cubic Mg4Co7As6 (Im-3m) by r2SCAN meta-GGA → B_0 126 GPa
orthorhombic Ba2MnHfTe5 (Cmc21) by r2SCAN+rVV10 → conduction-band effective mass along a 0.18 mₑ, m_e*[001] 1.1 mₑ, effective mass of electrons along the crystallographic b axis 3.3 mₑ
rhombohedral Mg4Pt2Ag (R-3m), (0001) biaxial strain, ε = -0.8% by HSE06 hybrid DFT → calculated band gap 0.00 eV
orthorhombic CaTiO3 (Pnma), (001) surface, ending in 2 O over O, from the bulk band edges by HSE06 hybrid DFT → valence band maximum below the vacuum level 7.22 eV
portlandite Ca(OH)2 by HSEsol → B_0 37 GPa; vs experiment: bulk modulus = 31.6 GPa (single crystal, Brillouin scattering)
monoclinic Pd6Zn2Bi (C2/m) by r2SCAN meta-GGA → absolute value of the nuclear quadrupole coupling constant of bismuth 259 MHz, highest-frequency Bi NQR line 39.8 MHz
orthorhombic V2ZnB3 (Cmcm) by DFT (PBEsol) → rigidity modulus 143 GPa, Young's modulus (Y) 351 GPa
SnPtS4 (P-3m1), +4.5% uniaxial strain along [1-100] by rev-vdW-DF2 → strain energy E_s 16.30 meV/atom, uniaxial stress (tension positive) 5.671 GPa
triclinic NaCdSe (P-1) by r2SCAN+rVV10 → average Bader charge of Na 0.84 e, average Bader charge of Cd 0.33 e, average Bader charge of Se -1.17 e
tetragonal GeTe2 (I-42d) by r2SCAN+SOC (remark: The undoped crystal's own electrons and holes change the coefficient by 10 μV/K or more up to 10¹⁹ per cm³ at 600 K and up to 10²⁰ at 900 K, and the second set's often at heavier doping and lower temperature too. Those values, of which some even have their sign reversed, hang on the gap, and on giving electrons and holes the same relaxation time. r2SCAN usually makes a gap too narrow. HSE06 gives these bands a gap of 0.61 eV) → thermopower S (undoped, a direction, 300 K) -103 μV K⁻¹, thermopower S (undoped, a direction, 600 K) -54 μV K⁻¹, thermopower S (undoped, a direction, 900 K) -35 μV K⁻¹, thermoelectric power of the undoped crystal parallel to the c axis at room temperature 83 μV K⁻¹, thermoelectric power of the undoped crystal parallel to the c axis at 600 K -11 μV K⁻¹, thermoelectric power of the undoped crystal parallel to the c axis at 900 K -29 μV K⁻¹
NaZnP (P4/nmm), interstitial P, in the growth that favours it most by r2SCAN with HSE06 band edges → E_f(q = +2, E_F = E_VBM) 1.99 eV, E_f(q = +1, E_F = E_VBM) 1.84 eV, E_f(q = 0, E_F = E_VBM) 3.03 eV, E_f(q = -1, E_F = E_VBM) 3.23 eV
neighborite (NaMgF3) by vdW-DF-cx → E_f -3.31 eV/atom; vs experiment: formation enthalpy = -1716 kJ/mol (298 K)